First-principles data

Crystal; Space group; Case; lab value; Functional; Remark; Result
IrRh2Mo; Cmcm; -; -; DFT-r2SCAN; -; "energy above hull (E_hull) 3 meV per atom; crystal binding energy relative to isolated atoms 6.21 eV/atom; N(EF) 0.73 per eV per atom; bare electronic specific heat coefficient γ 6.92 mJ/(mol K²); D_calc 14.52 g/cm3; formation energy per atom including spin-orbit coupling -0.301 eV/atom"
Mn3ScSi2; P6/mmm; -; -; DFT-r2SCAN; -; "energy above hull (E_hull) 89 meV per atom; crystal binding energy relative to isolated atoms 4.27 eV/atom; N(EF) 0.43 per eV per atom; bare electronic specific heat coefficient γ 6.06 mJ/(mol K²); D_calc 5.00 g/cm3"
SnInCu6; P-6m2; -; -; DFT-r2SCAN; -; "energy above hull (E_hull) 25 meV per atom; crystal binding energy relative to isolated atoms 3.62 eV/atom; N(EF) 0.29 per eV per atom; bare electronic specific heat coefficient γ 5.52 mJ/(mol K²); D_calc 9.16 g/cm3; formation energy per atom including spin-orbit coupling 0.010 eV/atom"
a-SiC:H (31 at.% Si, 35 at.% C and 34 at.% H, 2.326 g/cm3); -; -; -; r2SCAN+rVV10; a learned potential made the glass; "vibrational entropy (300 K) 0.967 k_B per atom; zero-point energy (ZPE) 164 meV per atom"
AlZn2Zr3; Cmmm; -; -; DFT-r2SCAN; -; "energy above hull (E_hull) 71 meV per atom; crystal binding energy relative to isolated atoms 4.27 eV/atom; N(EF) 0.56 per eV per atom; bare electronic specific heat coefficient γ 7.86 mJ/(mol K²); D_calc 6.39 g/cm3"
ReHf2B2; P4/mbm; -; -; r2SCAN, harmonic; -; "first phonon bandgap edge ratio f_upper/f_lower from r2SCAN (1 when no gap exists) 2.19; zero-point energy (r2SCAN) 57.4 meV per atom; lattice vibrational entropy (r2SCAN, T = 298 K) 114.0 J/(mol K)"
RhFeZrSc; P4mm; -; -; DFT-r2SCAN; -; "energy above hull (E_hull) 120 meV per atom; crystal binding energy relative to isolated atoms 5.45 eV/atom; N(EF) 0.30 per eV per atom; bare electronic specific heat coefficient γ 2.84 mJ/(mol K²); D_calc 7.45 g/cm3"
Ga9Fe2La3; Immm; -; -; DFT-r2SCAN; -; "energy above hull (E_hull) 111 meV per atom; crystal binding energy relative to isolated atoms 3.82 eV/atom; N(EF) 0.41 per eV per atom; bare electronic specific heat coefficient γ 13.6 mJ/(mol K²); D_calc 7.01 g/cm3"
Pt6PdFe2; C2/m; -; -; DFT-r2SCAN; -; "energy above hull (E_hull) 37 meV per atom; crystal binding energy relative to isolated atoms 5.51 eV/atom; N(EF) 0.72 per eV per atom; bare electronic specific heat coefficient γ 15.30 mJ/(mol K²); D_calc 17.41 g/cm3; formation energy per atom including spin-orbit coupling -0.217 eV/atom"
lanthanum silver oxysulfide (LaAgOS); P4/nmm; element: Ag; -; r2SCAN, harmonic; -; "ω_upper/ω_lower of the lowest phonon gap (r2SCAN, 1 if none) 1.05; zero-point energy (r2SCAN) 36.0 meV per atom; lattice vibrational entropy (r2SCAN, T = 298 K) 136.0 J/(mol K); mean vibration frequency of silver atoms with the r²SCAN meta-GGA 76 1/cm; Ag-sublattice mean force constant at the r2SCAN level 47 N/m; square root of the one-axis MSD of silver atoms at 0 K calculated with the r²SCAN functional 0.052 Å"
Pt3Nb; Pm-3m; -; -; PBEsol+DMFT; -; linear specific heat coefficient γ 17.720 mJ/(mol K²)
La3Si4; Cmcm; -; -; DFT-r2SCAN; -; "energy above hull (E_hull) 99 meV per atom; crystal binding energy relative to isolated atoms 5.04 eV/atom; N(EF) 0.43 per eV per atom; bare electronic specific heat coefficient γ 7.07 mJ/(mol K²); D_calc 5.19 g/cm3"
AuSr2; Fm-3m; -; -; DFT-PBEsol; -; "lowest zone-centre optic mode frequency (negative when imaginary) 85.62 1/cm; αV/3 (300 K) 23.39 ×10⁻⁶ K⁻¹; macroscopic Grüneisen parameter at 300 K 1.588; Cp at 300 K 78.30 J/(mol K); entropy at 298.15 K 158.94 J/(mol K)"
Fe3Ni8; C2/m; -; -; DFT-r2SCAN; -; "energy above hull (E_hull) 33 meV per atom; crystal binding energy relative to isolated atoms 4.75 eV/atom; N(EF) 0.81 per eV per atom; bare electronic specific heat coefficient γ 21.1 mJ/(mol K²); D_calc 8.85 g/cm3"
Ta3Nb; Cmcm; +3.38% shear strain between [001] and [100]; -; PBEsol+DMFT; -; linear specific heat coefficient γ 14.524 mJ/(mol K²)
Rh2NbMg2; Cmmm; -; -; DFT-r2SCAN; -; "energy above hull (E_hull) 95 meV per atom; crystal binding energy relative to isolated atoms 4.56 eV/atom; N(EF) 0.59 per eV per atom; bare electronic specific heat coefficient γ 6.90 mJ/(mol K²); D_calc 6.58 g/cm3"
Ca2Pd2O5; Pm; -; -; PET-MAD, harmonic, on a structure that the potential relaxed and DFT didn't; -; "upper edge divided by lower edge of the lowest-frequency gap in the phonon spectrum computed with a machine-learning force field (1 without a gap) 1; MLIP zero-point energy E_ZPE 63.6 meV per atom; harmonic lattice entropy at 298 K from ML force field phonons 168.3 J/(mol K)"
SrPd4Ag8; I4/mmm; -; -; DFT-r2SCAN; -; "energy above hull (E_hull) 20 meV per atom; crystal binding energy relative to isolated atoms 3.35 eV/atom; N(EF) 0.28 per eV per atom; bare electronic specific heat coefficient γ 8.5 mJ/(mol K²); D_calc 9.59 g/cm3"
Ir6CoMn; P4/mmm; -; -; DFT-r2SCAN; -; "energy above hull (E_hull) 35 meV per atom; crystal binding energy relative to isolated atoms 6.44 eV/atom; N(EF) 0.83 per eV per atom; bare electronic specific heat coefficient γ 15.60 mJ/(mol K²); D_calc 19.15 g/cm3; formation energy per atom including spin-orbit coupling -0.113 eV/atom"
Ag3Y; Pm-3n; -; -; DFT-r2SCAN; -; "energy above hull (E_hull) 29 meV per atom; crystal binding energy relative to isolated atoms 3.41 eV/atom; N(EF) 0.05 per eV per atom; bare electronic specific heat coefficient γ 0.48 mJ/(mol K²); D_calc 8.56 g/cm3"
Au2RuY5; Pbam; -; -; DFT-r2SCAN; -; "energy above hull (E_hull) 10 meV per atom; crystal binding energy relative to isolated atoms 4.84 eV/atom; N(EF) 0.72 per eV per atom; bare electronic specific heat coefficient γ 13.60 mJ/(mol K²); D_calc 7.76 g/cm3; formation energy per atom including spin-orbit coupling -0.647 eV/atom"
MnP-type platinum monogermanide; -; -; superconducting temperature 0.4 K, Sommerfeld coefficient 1.39 mJ/(mol K²) (below 6 K, from the heat capacity, on a polycrystal); PBEsol + spin-orbit coupling; -; "electron-phonon coupling strength 0.35; share of the total EPC constant due to the three lowest-frequency phonon branches 27 %; critical temperature for superconductivity 0.00 K; anisotropic Tc 0.00 K; electronic heat capacity coefficient renormalised by electron-phonon coupling 1.7 mJ/(K² mol of formula units); sum of the spin-up and spin-down DOS at the Fermi energy 0.26 per eV per atom"
Bi2AgBa3O9; P-3m1; -; -; DFT-r2SCAN; -; "energy above hull (E_hull) 25 meV per atom; crystal binding energy relative to isolated atoms 4.38 eV/atom; N(EF) 0.26 per eV per atom; bare electronic specific heat coefficient γ 9.3 mJ/(mol K²); D_calc 7.73 g/cm3; formation energy per atom including spin-orbit coupling -1.716 eV/atom"
AgPd2Ca3; P4/mmm; -; -; DFT-r2SCAN; -; "energy above hull (E_hull) 20 meV per atom; crystal binding energy relative to isolated atoms 3.43 eV/atom; N(EF) 0.30 per eV per atom; bare electronic specific heat coefficient γ 4.32 mJ/(mol K²); D_calc 5.38 g/cm3"